GGA-PBEsol run on zinc-blende FeN (F-43m) finished: elastic constant C44 = 109.6 GPa, Poisson's ratio (Hill average) = 0.381, longitudinal speed of sound in a polycrystal = 8.013 km/s, transverse speed of sound in a polycrystal = 3.513 km/s, elastic Debye temperature = 564.0 K
MACE-MPA-0 (machine-learned potential) run on PdNiSi4 (P4/mmm) finished: elastic constant C44 = 15.06 GPa, Poisson's ratio (Hill average) = 0.424, longitudinal speed of sound in a polycrystal = 5.734 km/s, transverse speed of sound in a polycrystal = 2.088 km/s, elastic Debye temperature = 286.4 K
PET-OMat-S (machine-learned potential) run on trigonal PtNiAl₃ (P3m1, No. 156) finished: elastic constant C44 = 78.97 GPa, Poisson's ratio (Hill average) = 0.269, longitudinal speed of sound in a polycrystal = 5.726 km/s, transverse speed of sound in a polycrystal = 3.217 km/s, elastic Debye temperature = 431.2 K
PET-OMAD-S (machine-learned potential) run on 4H-gold (P6₃/mmc, No. 194) finished: elastic constant C44 = 17.99 GPa, Poisson's ratio (Hill average) = 0.436, longitudinal speed of sound in a polycrystal = 3.144 km/s, transverse speed of sound in a polycrystal = 1.061 km/s, elastic Debye temperature = 139.9 K [experiment: Au (Fm-3m): Poisson's ratio = 0.43, transverse speed of sound = 1.2 km/s (approximate), Debye temperature = 162 K (calorimetric, limit T to 0 K); Au (phase not stated): longitudinal speed of sound = 3.24 km/s (plate (bulk) velocity)]
PET-OMAD-S (machine-learned potential) run on hexagonal diamond tin (P6₃/mmc, No. 194) finished: elastic constant C44 = 15.16 GPa, Poisson's ratio (Hill average) = 0.320, Vickers hardness (empirical estimate) = 2.517 GPa, longitudinal speed of sound in a polycrystal = 3.330 km/s, transverse speed of sound in a polycrystal = 1.715 km/s, elastic Debye temperature = 175.2 K [experiment: Sn (I41/amd): Poisson's ratio = 0.36, Knoop hardness = 7.1 kgf/mm² (100 g load, mechanically polished), longitudinal speed of sound = 3300 m/s (293 K), transverse speed of sound = 1.67 km/s (293 K, isotropic solid), Debye temperature = 196 K (calorimetric)]
rigid-ion Morse (force field) run on rhombohedral Mg₄Zn₃O₇ (R3̄m, No. 166) finished: elastic constant C44 = 102.0 GPa, Poisson's ratio (Hill average) = 0.251, longitudinal speed of sound in a polycrystal = 7.854 km/s, transverse speed of sound in a polycrystal = 4.528 km/s, elastic Debye temperature = 711.2 K
PET-OMAD-S (machine-learned potential) run on Be (P63/mmc) finished: elastic constant C44 = 148.0 GPa, Poisson's ratio (Hill average) = 0.092, longitudinal speed of sound in a polycrystal = 12.47 km/s, transverse speed of sound in a polycrystal = 8.359 km/s, elastic Debye temperature = 1370 K [experiment: C44 = 162.5 GPa (hcp, single crystal), Poisson's ratio = 0.05 (hexagonal), longitudinal speed of sound = 12890 m/s, or 12.89 km/s (293 K), transverse speed of sound = 8880 m/s, or 8.88 km/s (293 K), Debye temperature = 1000 K (hcp, moderate-temperature value)]
SevenNet-0 (machine-learned potential) run on trigonal Ga₆P₃As₂Sb (P3m1, No. 156) finished: elastic constant C44 = 21.70 GPa, Poisson's ratio (Hill average) = 0.320, Vickers hardness (empirical estimate) = 3.784 GPa
PET-OMat-S (machine-learned potential) run on HfNbCN (I41md) finished: elastic constant C44 = 122.7 GPa, Poisson's ratio (Hill average) = 0.250, longitudinal speed of sound in a polycrystal = 6.620 km/s, transverse speed of sound in a polycrystal = 3.824 km/s, elastic Debye temperature = 557.1 K
PET-OMAD-S (machine-learned potential) run on scheelite-type strontium molybdate (I4₁/a, No. 88) finished: elastic constant C44 = 33.03 GPa, Poisson's ratio (Hill average) = 0.298, longitudinal speed of sound in a polycrystal = 4.854 km/s, transverse speed of sound in a polycrystal = 2.606 km/s, elastic Debye temperature = 356.4 K [experiment: C44 = 35 GPa (tetragonal), Poisson's ratio = 0.3, longitudinal speed of sound = 5.079 km/s (Hill average from single-crystal elastic constants, ultrasonic pulse), transverse speed of sound = 2.712 km/s (Hill average from single-crystal elastic constants, ultrasonic pulse), Debye temperature = 252 K (scheelite, from elastic constants)]
MACE-MPA-0 (machine-learned potential) run on tetragonal TiNbCP (P4/mmm, No. 123) finished: elastic constant C44 = 87.50 GPa, Poisson's ratio (Hill average) = 0.269, longitudinal speed of sound in a polycrystal = 7.823 km/s, transverse speed of sound in a polycrystal = 4.397 km/s, elastic Debye temperature = 622.3 K